magnesium manganese oxide (Mg4MnO5) (space group I4/m); r2SCAN+U; net moment: 0.00 μB per atom
lead bismuth oxide (PbBi2O4) (space group Cmc21); r2SCAN+rVV10; density: 9.25 g/cm³; energy above competing phases: 8 meV/atom; cohesive energy: 4.12 eV/atom
Po2O3(SO4) (space group Pmn21); HSE; calculated band gap: 4.46 eV
Zn4SeTe3 (space group P-4m2); GGA-PBEsol; shear modulus (Hill average): 24.77 GPa; Young's modulus (Hill average): 64.38 GPa; elastic constant C11: 92.89 GPa; elastic constant C12: 25.79 GPa; elastic constant C13: 42.87 GPa
barrier layer of 2 nm TiN whose Σ5(210) grain boundaries are stuffed with chlorine; GGA-PBE; solution energy of copper: 1.88 eV
calcium osmium silicide (CaOs2Si2) (space group I4/mmm); r2SCAN+rVV10; density: 9.41 g/cm³; cohesive energy: 6.37 eV/atom; states at Fermi level: 0.43 per eV per atom
thallium silver hafnium telluride (Tl2Ag2HfTe4) (space group C222); HSE; calculated band gap: 1.56 eV
Ag-In compound Ag2In (space group R-3m); GGA-PBE (remark: doubtful); density of states within about 0.2 eV of the Fermi level: 0.309 states/eV per atom
ZnTe (space group R3m); AM05 (remark: doubtful: it includes the strain energy of another functional's geometry); energy relative to the wurtzite structure: -4.77 meV/atom
indium aluminum phosphide (InAlP2) (space group P-4m2), on the lattice of GaAlP2; GGA-PBEsol; mean distance to the nearest neighbour: 2.343 Å; mean distance from the In site to its 4 nearest neighbours: 2.431 Å
NiAgAl (space group I4mm); GGA-PBEsol (remark: without LO-TO splitting); top optical phonon: 299 cm⁻¹
BiIO4 (space group C2/m); r2SCAN+rVV10; volume: 14.8 Å³ per atom [lab value: BiIO4 (Pca21): volume = 14.96 Å³/atom (296 K, diffraction)]
Cs2Sr2W2O9 (space group P-3m1); r²SCAN; energy of formation: -2.61 eV per atom
Na2(BF4)(BH4) (space group P3m1); r2SCAN, of the electrons alone, at long wavelengths; refractive index: 1.375; birefringence: 0.012
WS2 doped to 10^20.6 cm⁻³ with niobium, grown at 1100 °C in 10^−3.5 bar of hydrogen with the anion chemical potential a fraction 0.75 of the way from the anion-poor to the anion-rich limit, and subsequently annealed at 425 °C; HSE06 defect energies with mass action (remark: hydrogen from H2 or its compound with the anion, whichever gives it the lower chemical potential); log10 of the holes per cm³: 20.60; supersaturation: -0.0189 eV
GaCu2 (space group I4/mmm); GGA-PBEsol; lowest optical phonon at the zone centre (negative if imaginary): 168.9 cm⁻¹